We ran r²SCAN on Ag₃PS₄ (Cm) and found that its density is 4.67 g/cm³, its energy above competing phases is 10 meV/atom and its cohesive energy is 3.23 eV/atom. When BaPdSi (P2₁3) is calculated with r²SCAN with spin-orbit coupling, the mean spin splitting at the Fermi level in r2SCAN is 29 meV. We ran r²SCAN on YNi (I4₁/amd) and found that its volume is 20 Å³/atom. Measurements on YNi (Pnma) find a volume of 20.34 Å³/atom (diffraction). We ran r²SCAN+rVV10 on Ra₃PbO (Pm3̄m) and found that its magnetic moment is 0.0 μB/atom. We ran HSE06@PBE on SrMg₂As₂ (P3̄m1) (with the lattice vectors of SrCd₂As₂) and found that its calculated band gap is 1.9 eV. We ran r²SCAN on YOBr (R-3m) and found that its density is 4.75 g/cm³, its energy above competing phases is 14 meV/atom and its cohesive energy is 5.98 eV/atom. When MgZnGa (P6₃mc) is calculated with r²SCAN, the width of the hyperbolic range of photon energy is 0.00 eV, the chroma C* is 2, the lightness L* is 87, the redness a* is 0.00, the yellowness b* is -2 and the least plasma energy over polarisations is 6.65 eV. When KNbN₂ (I4̄2d) is calculated with the Bethe-Salpeter equation (on r²SCAN's bands), the binding energy of the lowest singlet exciton by the Bethe-Salpeter equation is 0.303 eV, the height of the first bright exciton above the lowest singlet is 0.000 meV, the separation of the lowest singlet from the first that isn't dark is 0.000 meV, the total oscillator strength of the first bright exciton is 3.59 per nm³, the best-polarised oscillator strength of the first bright exciton is 5.4 per nm³ and the height of the lowest singlet exciton above the lowest triplet is 55.8 meV. When NaPd2H2 (I4/mmm) is calculated with linear response in r²SCAN, the electron-phonon coupling λ is 0.63. When Ga₂SbAs (I4̄2d) is calculated with r²SCANh, the magnetic moment is 0.0 μB/atom. When RbLi₃Cl₄ (C2/m) is calculated with r²SCAN+rVV10, the magnetic moment is 0.0 μB/atom. When avogadrite (KBF4) (Pnma) is calculated with r²SCAN+rVV10, the density is 2.69 g/cm³, the energy above competing phases is -287 meV/atom and the cohesive energy is 5.08 eV/atom. Experiment gives it a density of 2.498 g/cm³ (orthorhombic).